compound & method & unit cell volume [Å³] \\
\hline
Ba3NiSb2O9 (P63mc, Z = 2, diffraction) & experiment & 424.7 \\
In2Te3 (B3, F-43m, Z = 36) & experiment & 6311 \\
PrNi2Ge2 (CeAl2Ga2 type, I4/mmm, 10 atoms per cell) & experiment & 168.4 \\
SnS2 (P63mc, Z = 2) & experiment & 136 \\
Mg2VO4 (spinel, Fd-3m, 56 atoms per cell) & experiment & 593.3 \\
Zn(CN)2 (P-43m, 10 atoms per cell) & experiment & 205.4 \\
LaInO3 (orthorhombic perovskite, Pnma, 20 atoms per cell, single crystal, Pnma setting) & experiment & 279.6 \\
BeO (β, P42/mnm, 8 atoms per cell, high-temperature phase, prepared at 2100 C, X-ray diffraction) & experiment & 61.82 \\
BeTe (zincblende, F-43m, Z = 4) & experiment & 175.6 \\
WO3 (Pnma, Z = 8, diffraction) & experiment & 430.9 \\
H8C3SN3ClO (P212121, 68 atoms per cell, 298 K, diffraction) & experiment & 758.9 \\
Pt2Sr (C15 Cu2Mg type, Fd-3m, 24 atoms per cell) & experiment & 470.4 \\
NdSi2Ru (P21/m, Z = 2, diffraction) & experiment & 145.4 \\
Hf5Si3 (Mn5Si3 type, P63/mcm, Z = 2) & experiment & 299.6 \\
BaAl2Ge2 (I4/mmm, 10 atoms per cell, diffraction) & experiment & 235.6 \\
Fe3Al2Si3O12 (almandine, Ia-3d, 160 atoms per cell, synthetic end member) & experiment & 1532 \\